DFT results

* NdCoSi [P4/nmm], nonmagnetic calculation: r2SCAN+rVV10 ρ_calc 6.69 g/cm³, density of states at the Fermi level 0.148 per eV per atom
* MnCo6P4 [P-6m2]: MACE-MPA-0 (machine-learned potential) E_form -0.6 eV per atom
* F-43m CuBr (110) deposited on I-42d ZnSnAs2 (110): r2SCAN+rVV10 with dielectric-dependent hybrid r2SCAN band edges (remark: not checked against measurements) valence band lineup (CuBr measured from ZnSnAs2) -0.83 eV, conduction band lineup (CuBr measured from ZnSnAs2) 1.22 eV
* Hf2FeGe [P2_1/m]: r2SCAN meta-GGA elastic constant C11 251 GPa, elastic constant C12 83.7 GPa, elastic constant C13 80.2 GPa, elastic constant C22 206 GPa, elastic constant C23 142 GPa, elastic constant C33 179 GPa
* copper niobate [P2_1/c], element: Cu: a learned potential, harmonic, on a structure that the potential relaxed and DFT didn't wavenumber of the lowest-lying q = 0 optical phonon computed with an ML potential (negative for an unstable mode) 95 cm^-1, ω_max(Γ) (MLIP, no LO-TO splitting) 907 cm^-1, minimum phonon frequency over cell-doubling q-points with a machine-learned interatomic potential (negative values denote imaginary frequencies) 59 cm^-1, largest imaginary phonon frequency from a machine-learning potential (given as negative, 0 if none) 0 cm^-1, phonon ω_max (MLIP) 916 cm^-1, first moment of the normalised phonon DOS from a machine-learned potential 371 cm^-1
* M'-holmium tantalate: r2SCAN meta-GGA n(Ho 5d) per atom summed over filled states 1.1, DOS-weighted average of E − E_VBM over occupied Ho 5d states -2.88 eV, n(Ta 5d) per atom summed over filled states 2.3, DOS-weighted average of E − E_VBM over occupied Ta 5d states -3.53 eV, n(O 2p) per atom summed over filled states 4.9, DOS-weighted average of E − E_VBM over occupied O 2p states -2.18 eV
* Bi2Cd3I12 [P-31m], Pb on the Bi site: the study of a defect (r2SCAN+rVV10, against HSE06's band edges) ΔH_f of the defect at E_F = E_VBM + E_g/2 in its most favorable growth limit 0.55 eV
* Nb3Fe8Al [P3m1]: r2SCAN meta-GGA n(Nb 4d) per atom summed over filled states 4.4, barycentre of the filled part of the Nb 4d band referenced to the Fermi energy -2.50 eV, n(Fe 3d) per atom summed over filled states 6.7, barycentre of the filled part of the Fe 3d band referenced to the Fermi energy -2.59 eV, n(Al 3p) per atom summed over filled states 2.6, barycentre of the filled part of the Al 3p band referenced to the Fermi energy -3.52 eV
* SrMnF6 [R-3]: r2SCAN+U B/G ratio 1.62, longitudinal elastic wave velocity (v_l) 2.86 km/s, transverse wave speed c_T 1.67 km/s, mean sound speed 1.85 km/s, Debye temperature (Θ_D) 226 K, κ_min 0.58 W/m·K
* bismuth ruthenate pyrochlore(1 1 0) surface: DFT (PBEsol) specific surface energy 1.1 J/m²
* baddeleyite-type hafnia, complex of Sc on the Hf site and Sc on the Hf site: HSE06 hybrid DFT (remark: the host may rearrange around Sc_Hf–Sc_Hf(+1)) trap level E_t − E_v (+1/0) 0.46 eV, trap depth E_c − E_t (+1/0) 5.22 eV
* MgZnSn2As4 [I-4]: r2SCAN+rVV10 energy separation between the two highest valence bands 0.00 eV
* Y3MgAl2 [P4/mmm]: r2SCAN meta-GGA interband part of Im ε(ω) at a photon energy of 3 eV 14, interband part of Im ε(ω) at a photon energy of 5 eV 4.2
* RbLiS [P4/nmm], electrons in the conduction band: r2SCAN with spin–orbit coupling peak thermoelectric power factor per relaxation time at 300 K 2.4 ×10¹⁰ W/(m K² s), peak thermoelectric power factor per relaxation time at 600 K 8.2 ×10¹⁰ W/(m K² s), peak thermoelectric power factor per relaxation time at 900 K 18 ×10¹⁰ W/(m K² s)
* SrSi6N8 [Imm2]: r2SCAN with HSE06 band edges (remark: only lower bounds) p-type pinning level above the valence band edge 0.88 eV, n-type doping limit below the CBM 0.15 eV
* La6Bi2AsSe3 [C2/m]: r2SCAN+rVV10 barycentre of the filled part of the Se 4p band referenced to the Fermi energy -4.29 eV
* Ga2AlAsTe3 [Cm]: r2SCAN+rVV10 E_form -0.4 eV per atom
* CsCl-type MgRh [Pm-3m]: r2SCAN meta-GGA energy below which phonons contribute half of the electrical resistivity at 77 K 13 meV
* Zn6SeSTe4 [I222]: Stillinger-Weber (force field) (remark: doubtful: it relaxed to a cell whose proportions differ from the given one's by over 8%) lowest q = 0 optical phonon frequency ν_opt (minus sign if imaginary) 48.80 cm^-1
* MnPd4Cu4 [I4/mmm]: r2SCAN meta-GGA d ln M/d ln V 0.25, bulk modulus 162 GPa
* Ba2Pt4Bi3Sb [P-4m2]: r2SCAN+rVV10 density of states at the Fermi energy including spin-orbit interaction 0.55 per eV per atom
* Ca2Au2Pb [P4/mbm]: r2SCAN meta-GGA real part of the dielectric constant at a wavelength of 633 nm -8.1, imaginary part of the dielectric function at 633 nm 18
* LaSb3Te6 [P2_1/m], interstitial H atom: HSE06 hybrid DFT trap level E_t − E_v (+1/−1) 0.48 eV, trap depth E_c − E_t (+1/−1) 0.36 eV
* tetragonal double perovskite Cs2AgAuCl6: DFT (PBEsol) cell volume per atom 28 Å³/atom [experiment: volume 29.98 Å³/atom (diffraction)]
* Ag5CuBr8 [I-4]: r2SCAN+U+rVV10 n(Ag 4d) per atom summed over filled states 9.8, barycentre of the filled part of the Ag 4d band referenced to the Fermi energy -2.85 eV, n(Cu 3d) per atom summed over filled states 9.6, barycentre of the filled part of the Cu 3d band referenced to the Fermi energy -3.08 eV, n(Br 4p) per atom summed over filled states 5.5, barycentre of the filled part of the Br 4p band referenced to the Fermi energy -2.76 eV
* Sc3RhO6(01-12) surface [R-3], on: cation: r2SCAN meta-GGA ΔE_ads(CO) at a metal/metalloid cation site -2.01 eV
* Pd5Au4Zn [P4/mmm]: r2SCAN meta-GGA density of states at the Fermi energy 0.40 per eV per atom
* TlBa2TaNb2O10 [Cmcm]: r2SCAN meta-GGA cell volume per atom 16 Å³/atom
* MgZn2-type ScRe2: r2SCAN meta-GGA n(Sc 3d) per atom summed over filled states 1.8, barycentre of the filled part of the Sc 3d band referenced to the Fermi energy -2.03 eV, n(Re 5d) per atom summed over filled states 6.0, barycentre of the filled part of the Re 5d band referenced to the Fermi energy -3.03 eV
* Nd3AgSiSe7 [P63]: r2SCAN+rVV10 E_form -1.6 eV per atom
* Bi2ZnZrO6 [R3], F on O's site, site 9b at 0.1 0.73 0.28, in the growth that favours it most: r2SCAN with HSE06 band edges (remark: further charges may be stable) energy of formation for net charge +1 with the electron chemical potential at the VBM -2.12 eV
* SrPb2Br5Cl [Cm]: DFT (PBEsol) (remark: doubtful) electron band mass 0.73 m_e